Simulation summary

Task: estimate the r2SCAN result for Mg-site W (W(Mg)) in trirutile MgBi2O6 (on 1 of 4 sublattice sites).
Answer: a 4.900 angstrom, unit cell dimension c 10.02 angstrom, average bond length at the dopant site (6 nearest neighbors) 1.939 angstrom and relative variation of the volume per atom 4.790 %

Q: What does r2SCAN0 give for B6O [R-3m]?
A: The a is 5.350 angstrom and the unit cell dimension c is 12.236 angstrom.
In the lab, it shows a = 5.37, c = 12.31 Å (rhombohedral, hexagonal axes).

Task: estimate the HSE06 result for SrCaMg4O6 [C2/m] (+0.5% biaxial strain in the (001) plane).
Answer: a 5.290 angstrom, b-axis lattice constant 10.55 angstrom, unit cell dimension c 5.249 angstrom, ρ_calc 3.733 g/cm3, average nearest-neighbour interatomic distance 2.107 angstrom and minimum first-shell distance around Ca 2.625 angstrom

Q: What does HSE06 give for zinc-blende GaAs [F-43m]?
A: The a is 5.681 angstrom.
As measured, it has a = 5.653 Å (cubic zinc blende, XRD peak at bulk reference position).